At the PBEsol level, AgMnI4 (No. 5) (remark: not the ground state) shows a density of 5.244 g/cm³, a mean distance to the nearest neighbour of 2.602 Å, a lattice constant a of 8.694 Å, a lattice constant b of 11.17 Å, a lattice constant c of 6.110 Å and a β of the conventional cell of 134.3 °.

At the SCAN level, RhVO4 (No. 13) shows a density of 6.14 g/cm³ and a states at Fermi level of 0.05 per eV per atom.

At the r²SCAN+rVV10 level, Ag5S3 (P-43m) shows a density of 6.88 g/cm³, an energy above competing phases of 214 meV/atom, a cohesive energy of 3.03 eV/atom and a states at Fermi level of 0.57 per eV per atom.

According to r²SCAN+D4, SbSiTe3 (No. 148) has a density of 5.40 g/cm³ and an energy above competing phases of -22 meV/atom.

According to r²SCAN+rVV10, amorphous Ag11Se60S29 (remark: a learned potential made the glass) has a density of 4.25 g/cm³.

According to r²SCAN, Mn2CuAl3 (No. 12) has a density of 5.18 g/cm³, an energy above competing phases of 23 meV/atom, a cohesive energy of 3.80 eV/atom and a states at Fermi level of 0.43 per eV per atom.

According to r²SCAN, stillwellite-type CaBPO5 has a density of 3.153 g/cm³, a mean distance to the nearest neighbour of 1.589 Å, a lattice constant a of 6.625 Å, a lattice constant c of 6.727 Å and a mean distance from the Ca site to its 10 nearest neighbours of 2.611 Å. As measured, CaBPO5 (P3221) has a density of 3.15 g/cm³ (trigonal, X-ray density) and a = 6.68, c = 6.612 Å (Rietveld refinement of powder X-ray data).

At the r²SCAN level, amorphous Ta65Ir21Si14 (remark: a learned potential made the glass) shows a density of 15.9 g/cm³.

At the PBEsol level, HfMn2Co2Zn (Imm2) (1 + 1 superlattice) (remark: not the ground state) shows a density of 10.47 g/cm³, a mean distance to the nearest neighbour of 2.428 Å, a lattice constant a of 4.519 Å, a lattice constant b of 4.873 Å, a lattice constant c of 6.791 Å and a mean distance from Mn to its 6 nearest neighbours of 2.337 Å.

According to r²SCAN, HfTi6Mn8Al (No. 221) has a density of 6.49 g/cm³, a cohesive energy of 4.12 eV/atom and a states at Fermi level of 1.46 per eV per atom.

At the r²SCAN+U level, ZnNi2ZrO5 (P21/c) shows a density of 6.09 g/cm³ and an energy above competing phases of 62 meV/atom.

According to r²SCAN+rVV10, Ag3Ge5P6 (No. 217) has a density of 5.28 g/cm³, an energy above competing phases of -15 meV/atom and a cohesive energy of 3.71 eV/atom.

At the r²SCAN+rVV10 level, La2SnTe (No. 15) shows a density of 6.24 g/cm³, an energy above competing phases of 11 meV/atom, a cohesive energy of 5.04 eV/atom and a states at Fermi level of 0.17 per eV per atom.

According to r²SCAN+rVV10, a-Zn0.58Sn0.24Mg0.18O1.24 (remark: a learned potential made the glass) has a density of 5.54 g/cm³.

At the r²SCAN+rVV10 level, CdSiN2 (I-42d) shows a density of 5.99 g/cm³, an energy above competing phases of 5 meV/atom and a cohesive energy of 4.72 eV/atom.

According to r²SCAN, Pr2TiN3 (C2/c) has a density of 6.59 g/cm³, an energy above competing phases of 56 meV/atom and a states at Fermi level of 0.32 per eV per atom.